DFT results

Task: estimate the r2SCAN shifted to the HSE06 gap result for BaPtF6 [R-3].
Answer: refractive index at 589 nm (across c) 1.67 and refractive index at 589 nm (along c) 1.73

Q: What does r2SCAN shifted to the HSE06 gap + spin-orbit coupling give for rhombohedral ordered RbI0.375Br0.125Cl0.5 [R-3m]?
A: The refractive index at 589 nm (across c) is 1.65 and the refractive index at 589 nm (along c) is 1.66.

Task: estimate the r2SCAN+U shifted to the HSE06 gap result for Ba3FeO4 [R-3c].
Answer: refractive index at 589 nm (across c) 2.04 and refractive index at 589 nm (along c) 2.11

Q: What does r2SCAN+rVV10 shifted to the HSE06 gap give for tetragonal Rb2Cs2OI2 [I4/mmm]?
A: The refractive index at 589 nm (across c) is 1.74 and the refractive index at 589 nm (along c) is 1.84.

Q: What does r2SCAN+rVV10 shifted to the HSE06 gap give for monoclinic AgYSrSe3 [P2_1/m]?
A: The refractive index at 589 nm (at 17° from c) is 2.72, the refractive index at 589 nm (at 32° from a) is 2.76 and the refractive index at 589 nm (along b) is 2.82.

As measured, MoS2 (R3m) has a refractive index of 4.6 (3-layer polytype, at 760 nm, in the basal plane, s-SNOM imaging of waveguide modes) and a refractive index of 4.12 (3-layer polytype, at 1520 nm, in the basal plane, s-SNOM imaging of waveguide modes).
Q: What does r2SCAN+rVV10 shifted to the HSE06 gap give for 3R-MoS2 [R3m]?
A: The refractive index at 589 nm (across c) is 5.09 and the refractive index at 589 nm (along c) is 3.15.

Task: estimate the r2SCAN+rVV10 shifted to the HSE06 gap result for monoclinic Pu2CrK3Te6 [C2/m].
Answer: refractive index at 589 nm (at 7° from c) 2.57, refractive index at 589 nm (nearly perpendicular to the bc plane) 2.72 and refractive index at 589 nm (along b) 2.93

Q: What does r2SCAN shifted to the HSE06 gap give for orthorhombic LiSb3O4I2 [Amm2]?
A: The refractive index at 589 nm (along a) is 2.85, the refractive index at 589 nm (along b) is 2.87 and the refractive index at 589 nm (along c) is 2.66.

Task: estimate the r2SCAN+U shifted to the HSE06 gap result for rhombohedral SrNiTiP3O12 [R3].
Answer: refractive index at 589 nm (across c) 1.01 and refractive index at 589 nm (along c) 1.03

Task: estimate the r2SCAN shifted to the HSE06 gap result for rhombohedral HfBaF6 [R-3m].
Answer: refractive index at 589 nm (across c) 1.52 and refractive index at 589 nm (along c) 1.55

Q: What does r2SCAN+rVV10 shifted to the HSE06 gap give for orthorhombic TaF5 [Pnma]?
A: The refractive index at 589 nm (along a) is 1.51, the refractive index at 589 nm (along b) is 1.54 and the refractive index at 589 nm (along c) is 1.49.

Q: What does r2SCAN+U shifted to the HSE06 gap give for trigonal RuCoLiF6 [P-31c]?
A: The refractive index at 589 nm (across c) is 1.68 and the refractive index at 589 nm (along c) is 1.66.

Task: estimate the r2SCAN+rVV10 shifted to the HSE06 gap result for C8H17N3O4 [P21].
Answer: refractive index at 589 nm (at 23° from a) 1.52, refractive index at 589 nm (at 27° from c) 1.60 and refractive index at 589 nm (along b) 1.63

Task: estimate the r2SCAN+rVV10 shifted to the HSE06 gap result for hexagonal Sr5P3F [P6_3/mcm].
Answer: refractive index at 589 nm (across c) 3.05 and refractive index at 589 nm (along c) 3.07

Task: estimate the r2SCAN+rVV10 shifted to the HSE06 gap result for MgBeTe2 [I-42d].
Answer: refractive index at 589 nm (across c) 2.60 and refractive index at 589 nm (along c) 2.58

Q: What does r2SCAN+U shifted to the HSE06 gap give for monoclinic MnCoMgO4 [P2/m]?
A: The refractive index at 589 nm (at 33° from c) is 2.11, the refractive index at 589 nm (at 14° from a) is 2.27 and the refractive index at 589 nm (along b) is 2.41.